DFT results

[hybrid DFT (HSE06)] CaGeP2 (space group I-42d): theoretical minimum direct band gap = 2.33 eV, theoretical energy gap including spin-orbit interaction = 1.51 eV
[hybrid DFT (HSE06)] Li2CuMgF6 (space group P1): theoretical minimum direct band gap = 4.87 eV
[hybrid DFT (HSE06)] Cs2HF (space group No. 166): theoretical minimum direct band gap = 4.58 eV, theoretical energy gap including spin-orbit interaction = 4.37 eV
[hybrid DFT (HSE06)] C12H7N3OS (space group Cc): theoretical minimum direct band gap = 3.91 eV, theoretical energy gap including spin-orbit interaction = 3.89 eV
[HSE06+D3] Cd2BaAs2 (space group No. 139): theoretical minimum direct band gap = 0.45 eV, theoretical energy gap including spin-orbit interaction = 0.19 eV, calculated density = 6.84 g/cc, energy above the lowest-energy combination of other phases = 48 meV per atom [expt.: Cd2BaAs2 (P-3m1): band gap 0.73 eV (powder, photoluminescence)]
[hybrid DFT (HSE06)] GaNiIO6 (space group No. 163): theoretical minimum direct band gap = 4.02 eV, theoretical energy gap including spin-orbit interaction = 3.61 eV
[r2SCAN+U+rVV10] Mg2CuCl6 (space group No. 12): theoretical minimum direct band gap = 1.02 eV
[r2SCAN+rVV10] Bi2Na2KCs3 (space group No. 156): theoretical minimum direct band gap = 0.43 eV, theoretical energy gap including spin-orbit interaction = 0.00 eV